When Mg₂SiO₄ (Cmc2₁) is calculated with r2SCAN shifted to the HSE06 gap, the lowest photon energy with direct absorption coefficient α_dir ≥ 1 μm⁻¹ is 6.85 eV, the calculated absorption onset energy minus bandgap is 0.10 eV, the lowest photon energy with direct absorption coefficient α_dir ≥ 10 μm⁻¹ is 7.82 eV, the linear absorption coefficient (direct transitions, 589 nm) is 0.00 per μm and the ideal solar conversion efficiency of a 0.5 micron thick PV cell without phonon-assisted absorption is 0.0 %.

We ran r2SCAN+rVV10 on BiP (C2/m) and found that its color coordinate L* is 81, its a* is -1, its colour coordinate b* is 13 and its metric chroma C*_ab is 13.

When amorphous La₀.₇₃Hf₀.₂₇O₁.₆₃₅ is calculated with r2SCAN+rVV10 (remark: a learned potential made the glass), the Cahill-Pohl minimum thermal conductivity at 300 K is 0.72 W/(m K), the Cahill–Pohl κ_min in the high-temperature limit is 0.78 W/(m K), the v_L is 4.41 km/s and the S-wave velocity is 2.22 km/s.

We ran HSE06 on a calcium atom occupying a gallium lattice site paired with a magnesium atom occupying a gallium lattice site (Ca_Ga–Mg_Ga) in β-Ga₂O₃ (C2/m) (remark: the host may rearrange around Ca_Ga–Mg_Ga(+1)) and found that its binding energy of the complex for Fermi level at the host's own trapped hole's level (positive means attraction) is 0.25 eV.

We ran r²SCAN on PbZnBP2O9 (P-1) and found that its volume is 12.1 Å³ per atom.

We ran r²SCAN on MgFeRhPt (F-43m) and found that its interband contribution to ε_2 at 0.5 eV is 34, its interband contribution to ε_2 at 0.75 eV is 24, its interband contribution to ε_2 at 1 eV is 24, its interband contribution to ε_2 at 1.25 eV is 28, its interband contribution to ε_2 at 1.5 eV is 27 and its interband contribution to ε_2 at 2 eV is 22.

We ran r²SCAN on ordered Ta₀.₅Nb₀.₅Mn (P4/mmm) and found that its volume-specific absorption cross-section σ_abs/V of a small sphere in H₂O (400–700 nm) is 6.8 μm²/μm³ and its volume-specific absorption cross-section σ_abs/V of a small sphere in H₂O (700–1350 nm) is 2.0 μm²/μm³.

When YCu₄Ga₆ (P-6m2) is calculated with PBEsol, the bulk modulus B_0 is 102 GPa.

When Cs₂LiInP₂ (Ibam) is calculated with r2SCAN+rVV10 shifted to the HSE06 gap, the calculated absorption onset energy minus bandgap is 0.30 eV, the lowest photon energy with direct absorption coefficient α_dir ≥ 10 μm⁻¹ is 2.88 eV, the linear absorption coefficient (direct transitions, 589 nm) is 0.55 per μm and the ideal solar conversion efficiency of a 0.5 micron thick PV cell without phonon-assisted absorption is 16.0 %.

We ran r2SCAN+D3(BJ) on C₇H₅Br₂NO₂ (P-1) and found that its cell length a is 4.284 Å, its unit-cell edge length b is 8.678 Å, its unit-cell edge length c is 11.72 Å, its theoretical density is 2.393 g cm⁻³ and its mean nearest-neighbour distance is 1.238 Å. Experiment gives it a = 4.259, b = 8.674, c = 12.083 Å (single crystal, 293 K, single-crystal X-ray diffraction, on the paper's own axes).

We ran r²SCAN on FeCo₂Pt (I-4m2) and found that its volume is 12.4 Å³ per atom.

When a chromium atom occupying a zinc lattice site (Cr_Zn) in BiZn₂VO₆ (P-1) (on the 2i (0.28, 0.39, 0.67) site) is calculated with r2SCAN with HSE06 band edges, the luminescence band width at 300 K for capture of a hole by the defect with charge +1 is 0.67 eV.

We ran vdW-DF2 on a bismuth atom occupying a sulfur lattice site (Bi_S) in monoclinic AgCNS (1 of 8 replaced) and found that its total spin moment per cell is 1 μB and its largest local spin magnetic moment μ_spin is 0.257 μB.

When SnSi₂O₆ (1 1 0) (C2/c) (top layer O, then SnO) is calculated with r²SCAN, the energy of filled surface states above the top of the valence band is 0.21 eV, the offset of the empty surface band minimum below the bulk CBM is 0.90 eV and the mean tensile surface stress (τ_11 + τ_22)/2 is 2.8 N/m.

We ran r2SCAN+U shifted to the HSE06 gap on KGdCoO3 (Cmcm) and found that its static refractive index n(0) is 1.86, its high-frequency dielectric constant is 3.47, its optical constant n at 589 nm is 1.93, its double refraction at long wavelengths is 0.150, its optical birefringence at 589 nm is 0.214 and its lowest photon energy with direct absorption coefficient α_dir ≥ 1 μm⁻¹ is 2.40 eV.

We ran WC on LiRbTe (F-43m) (remark: doubtful) and found that its direction-averaged hole mass m_h (harmonic mean) is 6.570 m_0.

We ran r²SCAN on Li₅TiP₃ (C2/c) and found that its electron effective mass along c is 0.29 m_0, its m_e* along b is 2.2 m_0 and its electron effective mass m* parallel to the reciprocal axis a* is 7.0 m_0.

We ran r²SCAN on Ac2BiIrO8 (P-1) (at 600 K) and found that its median velocity of phonons carrying heat along the best-conducting direction is 1.9 km/s and its κ-weighted median phonon lifetime for transport along the most conductive direction is 7.5 ps.

We ran r²SCAN on TaRh₂Pt₃ (Fddd) and found that its (ρλ)_max (worst transport axis) is 16.1 ×10⁻¹⁶ Ω m².

When C₁₀H₈BrN (P2₁/c) is calculated with r2SCAN+rVV10, the minimum hydrogen–nitrogen bond distance d_min is 1.01 Å, the minimum carbon–hydrogen bond distance d_min is 1.08 Å, the d_NN(C–C) is 1.37 Å, the minimum carbon–nitrogen bond distance d_min is 1.38 Å and the minimum carbon–bromine bond distance d_min is 1.93 Å.

We ran r²SCAN on LaIrGe (I41md) and found that its mean Bader basin volume V_Bader of La is 21.7 Å3, its mean Bader basin volume V_Bader of Ir is 26.7 Å3 and its mean Bader basin volume V_Bader of Ge is 19.7 Å3.

When hexagonal La(0001)/413 MAX phase AlTi₄N₃(0001) is calculated with r2SCAN+rVV10, the work of separation (WoS) is 2.80 J/m², the closest atomic contact across the interface is 3.00 Å and the interfacial contact potential is -1.54 eV.

When RbEuZnS₃ (Cmcm) is calculated with r2SCAN+rVV10, the minimum zinc–sulfur bond distance d_min is 2.30 Å, the minimum europium–sulfur bond distance d_min is 2.78 Å and the minimum rubidium–sulfur bond distance d_min is 3.33 Å.

When Zr₂CoRh (P2₁/m) is calculated with r²SCAN, the density of electronic states at ε_F is 0.50 per eV per atom.

When hole-type charge carriers in CuPS₃ (P4₂/mnm) is calculated with r2SCAN+SOC (remark: The undoped crystal's own electrons and holes change the coefficient by 10 μV/K or more up to 10¹⁸ per cm³ at 900 K, and the second set's often at heavier doping and lower temperature too. Those values hang on the gap, and on giving electrons and holes the same relaxation time. r2SCAN usually makes a gap too narrow), the highest power factor normalised by the relaxation time at 300 K is 12 ×10¹⁰ W/(m K² s), the highest power factor normalised by the relaxation time at 600 K is 26 ×10¹⁰ W/(m K² s) and the highest power factor normalised by the relaxation time at 900 K is 32 ×10¹⁰ W/(m K² s).

We ran r2SCAN+rVV10 with HSE06 band edges on a monoclinic Ta₂O₅(100)/rhombohedral RbErS₂(10-14) junction (remark: 4f levels left out) and found that its valence band offset of the film with respect to the substrate is -2.69 eV and its conduction band offset of the film with respect to the substrate is -1.17 eV.

When Ba₃Be₃AsP₂H₃ (R3) is calculated with revTPSS, the formation energy per atom is -0.76 eV atom⁻¹.

We ran PBEsol on MgHgZnSe₃ (P3m1) and found that its minimum optical phonon frequency ω_min at the Γ point (imaginary modes negative) is 27.26 1/cm.

We ran r²SCAN on La₃Pt₂Cu₄ (C2/m) and found that its 450 nm reflectance is 49 %, its 550 nm reflectance is 43 %, its 633 nm reflectance is 42 % and its 650 nm reflectance is 45 %.

We ran HSE06 on MgHg2Zn3S6 (P3m1) (at 1.5 GPa) and found that its volume is 21.9 Å³ per atom.

When interstitial ruthenium (Ruᵢ) in amorphous Si–N (42.9 at.% Si and 57.1 at.% N) (average over sites, Fermi level at the valence band maximum (VBM), relative to hcp Ru metal) is calculated with r²SCAN (remark: the same calculation in HSE06 failed its lab check in oxides; a learned potential made the glass), the E_form for charge state +3 is 2.65 eV, the E_form for charge state +2 is 2.12 eV, the E_form for charge state +1 is 2.60 eV and the E_form for charge state 0 is 3.99 eV.

When KNaW₂O₆ (P4/mmm) is calculated with r²SCAN, the formation energy per atom is -2.31 eV atom⁻¹.